At the r²SCAN level, NiTi2O5 (Cmcm) shows a formation energy of -2.8 eV per atom. At the r²SCAN level, LaScPt2Zn (I-4m2) shows an interband ε2 (3 eV) of 11 and an interband ε2 (5 eV) of 7.1. According to r²SCAN, ZrGaSi2 (#65) has a density of 5.19 g/cm³, an energy above competing phases of 48 meV/atom, a cohesive energy of 4.92 eV/atom and a states at Fermi level of 0.24 per eV per atom. At the HSE06 level, K2CaZr3O8 (#160) shows a calculated least direct gap of 5.88 eV and a calculated band gap with spin-orbit coupling of 5.79 eV. According to PBEsol, a Li substitutional on Pd (Li_Pd) (site 1 of 5) in NbPd14Zn (#123) (1 out of 28) (remark: doubtful: the average over energy may be far from the value at the Fermi level itself, and can even change the other way) has a density of states within about 0.4 eV of the Fermi level of 0.969 states/eV per atom. At the HSE06 level, Mg11CdO12 (#164) shows a calculated band gap of 4.2 eV. At the r²SCAN level, C14 TmOs2 shows a states at the Fermi level of 0.99 per eV per atom. At the r²SCAN level, the Ge_Ti–Ti_Ge double antisite in TiGeO4 (#65) (charge: 0) shows an energy to exchange two nearby atoms of 0.37 eV. According to r²SCAN+U+rVV10, Mg2NiBr6 (#12) has an electron mass (along b) of 1.9 m_e and an electron mass (at 7° from [101]) of 38 m_e. At the r²SCAN level, SnNb3(PO4)6 (#146) shows a formation energy of -2.5 eV per atom. At the WC level, the (100) surface of AgInS2 (Pna21) (14.0 Å film) shows a surface ionization energy of 5.7 eV. At the r²SCAN+SOC level, HfCrSi2C4 (#156) (lattice parameters set to HfMoSi2C4 values) shows a largest spin moment on one atom of 2.219 μB and a largest orbital moment on one atom, in size of 0.016 μB. At the r²SCAN level, Sc2NiZn16 (R3m) shows a field gradient Vzz (Ni) of -1.44 ×10²¹ V/m², a field gradient's asymmetry (Ni) of 0.00, a quadrupole coupling size (Ni) of 5.63 MHz and a highest NQR line (Ni) of 2.82 MHz. According to HSE06, Cs2Au3Tl (#51) has a calculated band gap with spin-orbit coupling of 0.00 eV. According to r²SCAN, Sr2PdP3 (#14) has a states at the Fermi level of 0.42 per eV per atom. At the PBEsol+DMFT level, MnFe5Ga2 (#139) shows a largest lasting moment of a d shell in the paramagnet of 2.465 μB and a largest instantaneous moment of a d shell of 2.928 μB. At the r²SCAN+SOC level, electrons in La3Ga4Cl (I4/mcm) (remark: The undoped crystal's own electrons and holes change the coefficient by 10 μV/K or more up to 10²¹ per cm³ at 300 K, up to 10²¹ at 600 K and up to 10²¹ at 900 K, and the second set's often at heavier doping and lower temperature too. Those values, of which some even have their sign reversed, hang on the overlap, and on giving electrons and holes the same relaxation time. r2SCAN can close a real gap. HSE06 gives these bands no gap) shows a highest power factor over relaxation time (300 K) of 0.18 ×10¹⁰ W/(m K² s) and a highest power factor over relaxation time (600 K) of 0.043 ×10¹⁰ W/(m K² s). According to SevenNet-0 (machine-learned potential), CsRbH2Te2 (#6) (1/1 superlattice) has a volume of 37 Å³ per atom. According to r²SCAN, PdTi2S4 (Fd-3m) has a shear modulus of 29.8 GPa, a Young's modulus of 81.9 GPa, a Poisson ratio of 0.37, a density of 4.25 g/cm³, a hydrostatic bulk modulus of 107 GPa and a universal anisotropy index of 0.45. At the r²SCAN level, a Cd substitutional on Ge (Cd_Ge) in chalcopyrite zinc germanium diphosphide (12.5% Cd-doped) shows a calculated widest gap near the Fermi level of 1.086 eV and a calculated gap between filled and empty levels of 0.000 eV. In the lab, undoped ZnGeP2 (I-42d) shows a band gap of 2.0 eV (single crystal, absorption edge and electroreflectance). At the r²SCAN+rVV10 level, HgNpCl3 (P-1) shows a sizes of spin moments (with spin-orbit coupling, Np) of 3.52 μB. At the HSE06 level, NaZnPO4 (sodium zinc orthophosphate) (#82) shows a calculated least direct gap of 6.56 eV and a calculated band gap with spin-orbit coupling of 6.00 eV. At the HSE06 level, HfNb2MoC4 (#12) (ε = +1.5% along [001], all other strain components zero) shows a density of states within about 0.2 eV of the Fermi level of 0.300 states/eV per atom. According to r²SCAN+U, La3Mn2Sb3O14 (#166) (remark: has imaginary modes; without LO-TO splitting) has a highest zone-center phonon of 741 cm⁻¹.